At the r²SCAN+rVV10 level, Te$_2$S$_3$Cl (P$\bar{1}$) shows an electron mass within layers of 0.66 m_e, an electron density of states mass of 1.9 m_e, an effective density of conduction states at 300 K of 6.4e+19 per cm³, a distance to the next conduction band of 0.38 eV, a hole mass of 1.2 m_e and a hole mass within layers of 1.2 m_e.
According to LDA, TiCo$_2$IrSi$_5$ (P3m1) (-0.5% (0001) biaxial strain) has a density of states within about 0.2 eV of the Fermi level of 0.560 states/eV per atom.
At the PET-OMat-S (machine-learned potential) level, PbAs (P$\bar{3}$m1) (remark: doubtful: it includes the strain energy of another functional's geometry) shows an energy relative to the C2/m structure of 138.0 meV/atom.
According to r²SCAN+U, V$_2$O$_3$F (Imma) has a mean field temperature of 269 K and a Curie Weiss temperature of 114 K. Experimentally, V2O3F (rutile, P42/mnm) has a Curie-Weiss temperature of -70 K.
At the r²SCAN+rVV10 level, C$_9$H$_{13}$ClCuN$_2$O$_3$ (P2$_1$) shows an other spins edge below the valence band top of 0.26 eV and an other spins edge above the conduction band bottom of 1.29 eV.
At the r2SCAN level, a (112)-oriented surface of Pt$_5$InSi (P4/mmm) (top layer 2 Pt, then PtInSi) shows a tensile surface stress averaged over directions of 3.0 N/m.
According to LDA, chrysoberyl (BeAl$_2$O$_4$) has an energy of formation of -3.34 eV per atom. When it is measured, the formation enthalpy is -2301 kJ/mol (298 K, Kubaschewski's thermochemical tables).
At the r²SCAN+rVV10 level, C$_{18}$H$_{17}$N$_3$O (P2$_1$) shows an electrons per atom (filled shells, C 2p) of 2.8, a band centre from the valence band top (filled shells, C 2p) of -4.95 eV, an electrons per atom (filled shells, H 1s) of 0.7, a band centre from the valence band top (filled shells, H 1s) of -5.88 eV, an electrons per atom (filled shells, O 2p) of 4.7 and a band centre from the valence band top (filled shells, O 2p) of -3.15 eV.